{"formula": "rhombohedral Gd₂Co₇", "xc": "r2SCAN", "σ_abs/V for a small spherical nanoparticle in water at λ = 400–700 nm [μm²/μm³]": 13, "σ_abs/V for a small spherical nanoparticle in water at λ = 700–1350 nm [μm²/μm³]": 4.3}
{"formula": "Cs2TiBr4F2", "sg": "C2/m", "xc": "HSE06", "calculated lowest direct bandgap [eV]": 2.88, "calculated band gap including spin-orbit coupling [eV]": 2.80}
{"formula": "monoclinic HgZr₂I₄", "sg": "C2/m, monoclinic", "xc": "r²SCAN+rVV10 shifted to the HSE06 gap", "long-wavelength limit of the optical refractive index n∞": 3.17, "high-frequency dielectric constant": 10.1, "n(589 nm)": 3.17, "static electronic birefringence": 1.432, "birefringence (λ = 589 nm)": 0.815, "direct optical absorption onset E_onset at 1 μm⁻¹ [eV]": 0.85}
{"formula": "Nb (111) (Im3̄m) grown on HfO₂ (111) (Fm3̄m)", "xc": "r²SCAN+rVV10", "remark": "this method failed a lab check: work of separation", "ideal work of separation [J m⁻²]": 1.54}
{"formula": "amorphous InGaZnO4", "case": "F on O's site, mean over sites, Fermi level at the valence band's top, against F2 molecules and O2 molecules", "xc": "r2SCAN", "remark": "the same calculation in HSE06 failed its lab check; a learned potential made the glass; only 2 of 6 sites gave a value", "formation energy of the -1 charge state [eV]": 2.08}
{"formula": "a-TiO₂", "case": "chlorine interstitial (Clᵢ)", "xc": "HSE06", "remark": "this method failed its lab check; a learned potential made the glass", "standard deviation over sites of the +1/0 transition level above the valence band edge [eV]": 0.32, "standard deviation over sites of the 0/-1 transition level above the valence band edge [eV]": 0.39, "standard deviation over sites of the +1/-1 transition level above the valence band edge [eV]": 0.33}
{"formula": "tetragonal Ti₃InGa₂", "sg": "P4/mmm, tetragonal", "xc": "r2SCAN", "calculated Eg [eV]": 0.00}
{"formula": "tetragonal CaCuGa₆", "sg": "P4/mmm, tetragonal", "xc": "r²SCAN+rVV10", "modulus of rigidity (G) [GPa]": 28, "Young's modulus [GPa]": 75}
{"formula": "orthorhombic ZrCoIn", "sg": "Pmma, orthorhombic", "xc": "r2SCAN", "In 5p orbital occupancy per atom": 2.4, "EF-referenced center of mass of the occupied In 5p partial DOS [eV]": -2.80}
{"formula": "Zr3S", "sg": "Cmcm", "xc": "r2SCAN", "modulus of rigidity (G) [GPa]": 58.8, "Young's modulus [GPa]": 152, "ν": 0.29, "density [g cm⁻³]": 6.49, "B [GPa]": 123, "AU": 0.33}
{"formula": "rhombohedral Ni₄In₂RhRuO₁₂", "sg": "R3, rhombohedral", "xc": "r²SCANh", "density [g cm⁻³]": 6.80, "decomposition energy (negative if stable) [meV atom⁻¹]": 78}
{"formula": "trigonal Pt₂Ga₃", "sg": "P3̄m1, trigonal", "xc": "r2SCAN", "mean vibrational wavenumber of the Pt sublattice [cm⁻¹]": 95, "mean vibrational wavenumber of the Ga sublattice [cm⁻¹]": 155}
{"formula": "triclinic Hf₃ZrO₈", "sg": "P1̄, triclinic", "case": "vacancy on the zirconium sublattice (V_Zr)", "xc": "r²SCAN with HSE06 band edges", "remark": "further charges may be stable", "spectral width of the emission at T = 300 K (e⁻ capture, initial q = -3) [eV]": 0.75}
{"formula": "monoclinic Ca₄HoO(BO₃)₃", "sg": "Cm, monoclinic", "xc": "r2SCAN", "B a-axis RMS displacement at 298 K [angstrom]": 0.081, "root-mean-square displacement of boron atoms along b at 298 K [angstrom]": 0.084, "root mean square atomic displacement (B, ∥ c, 298 K) [angstrom]": 0.082, "O a-axis RMS displacement at 298 K [angstrom]": 0.104, "root-mean-square displacement of oxygen atoms along b at 298 K [angstrom]": 0.115, "root mean square atomic displacement (O, ∥ c, 298 K) [angstrom]": 0.104}
{"formula": "LiNbO3-type zinc metatitanate", "sg": "R3c, rhombohedral", "case": "1s core orbital of oxygen", "xc": "HSE06", "binding energy with respect to the top of the valence band [eV]": 526.54}
{"formula": "Rb2TlBi", "sg": "P21/m", "xc": "HSE06", "calculated Eg [eV]": 0.57}
{"formula": "Ca4Al6O12(SO4)", "sg": "I-4", "xc": "r2SCAN", "remark": "signs depend on the cell's orientation", "e14 component of the piezoelectric stress tensor [C m⁻²]": 0.31, "e15 component of the piezoelectric stress tensor [C m⁻²]": -0.01, "e31 component of the piezoelectric stress tensor [C m⁻²]": -0.06, "e36 component of the piezoelectric stress tensor [C m⁻²]": 0.38}
{"formula": "orthorhombic La₂Ru₂Ga", "sg": "Cmce, orthorhombic", "xc": "r2SCAN", "imaginary part of the interband dielectric function at 3 eV": 19, "imaginary part of the interband dielectric function at 5 eV": 7.5}
{"formula": "tetragonal Be₄MnSe₅", "sg": "I4̄, tetragonal", "xc": "HSE06", "calculated lowest direct bandgap [eV]": 3.70}
{"formula": "ZnF2", "sg": "Pbcn", "xc": "a hybrid's calculation of manganese's light (HSE06 ΔSCF on r²SCAN+U's structure, scaled to measurement)", "Mn²⁺ emission energy [eV]": 2.181}
{"formula": "tetragonal LaNiAuSn₂", "sg": "P4/nmm, tetragonal", "xc": "r2SCAN", "electric field gradient Vzz at La [×10²¹ V/m²]": 1.98, "La quadrupolar asymmetry parameter ηQ": 0.00, "magnitude of the La quadrupole coupling constant [MHz]": 9.88, "maximum lanthanum nuclear quadrupole resonance (NQR) frequency [MHz]": 2.12, "electric field gradient Vzz at Ni [×10²¹ V/m²]": -1.30, "Ni quadrupolar asymmetry parameter ηQ": 0.00}
{"formula": "Mn3FeB3C", "sg": "Pm", "case": "+0.8% biaxial strain in the (001) plane", "xc": "HSE06", "remark": "doubtful: it relaxed to a cell whose proportions differ from the given one's by over 8%", "electronic density of states near the Fermi level (within about 0.2 eV) [states/eV per atom]": 0.222, "spin polarization near the Fermi level [%]": -11.55, "max. atomic spin moment ms [μB]": 3.464, "strain energy [meV atom⁻¹]": 1.345, "mean in-plane stress (negative in compression) [GPa]": 3.047}
{"formula": "monoclinic Ni₂AuAgIn₄", "sg": "P2/m, monoclinic", "xc": "r²SCAN+rVV10", "volume per atom [Å³ per atom]": 19.5}
{"formula": "Au3AlBi2", "sg": "Pm", "xc": "r2SCAN", "elastic tensor component C44 [GPa]": 26.8, "elastic tensor component C55 [GPa]": 26.9, "elastic tensor component C66 [GPa]": 36.7, "elastic tensor component C15 [GPa]": -6.7, "elastic tensor component C25 [GPa]": -14.2, "elastic tensor component C35 [GPa]": -1.2}
{"formula": "monoclinic K₂MgHfS₄", "sg": "P2/m, monoclinic", "xc": "r2SCAN", "atomization energy per atom with SOC [eV per atom]": 4.36}
{"formula": "UCr6P4", "sg": "P-6m2", "xc": "r2SCAN", "EF-referenced center of mass of the occupied P 3p partial DOS [eV]": -4.62}
{"formula": "Sb3SeS3", "sg": "P-1", "xc": "r²SCAN with spin–orbit coupling", "remark": "The undoped crystal's own electrons and holes change the coefficient by 10 μV/K or more up to 10²¹ per cm³ at 300 K, up to 10²¹ at 600 K and up to 10²¹ at 900 K, and the second set's often at heavier doping and lower temperature too. Those values, of which some even have their sign reversed, hang on the overlap, and on giving electrons and holes the same relaxation time. r2SCAN can close a real gap. HSE06 gives these bands no gap", "undoped Seebeck coefficient at 300 K in the density-of-states scattering model [μV K⁻¹]": -2, "undoped Seebeck coefficient at 600 K in the density-of-states scattering model [μV K⁻¹]": -10, "undoped Seebeck coefficient at 900 K in the density-of-states scattering model [μV K⁻¹]": -16}
{"formula": "Au (111) deposited on K-terminated cubic perovskite-structured KMgF₃ (001)", "xc": "r²SCAN+rVV10", "remark": "this method failed a lab check: a work of adhesion's change between two substrates", "ideal work of separation [J m⁻²]": 0.35, "work of adhesion (lesser of the work of separation and twice the metal surface energy) [J m⁻²]": 0.35, "contact angle [deg]": 135}
{"formula": "tetragonal CaAu₂O₄", "sg": "I4₁/a, tetragonal", "xc": "r²SCAN with spin–orbit coupling", "900 K thermoelectric power (TEP) without doping [μV K⁻¹]": -470}
{"formula": "tetragonal Sc₅Ru₄Ge", "sg": "P4/mmm, tetragonal", "case": "99Ru nuclear gamma resonance (NGR) spectrum", "xc": "r2SCAN", "mean isomer shift δ with respect to metallic ruthenium [mm/s]": -0.13}
{"formula": "LaLuO3", "sg": "Pmn21", "xc": "r²SCAN+D3(BJ)-ATM", "mean high-frequency relative permittivity": 4.647, "orientationally averaged refractive index in the long-wavelength limit": 2.156}
{"formula": "orthorhombic Mg₈B₅N₁₀I", "sg": "Imma, orthorhombic", "case": "carbon dopant on a nitrogen site (C_N), Wyckoff 16j, x = 0.14, y = 0.12, z = 0.1", "xc": "HSE06", "charge-state transition level (0/−) referenced to the VBM [eV]": 2.01, "charge-state transition level (0/−) under the CBM [eV]": 1.92}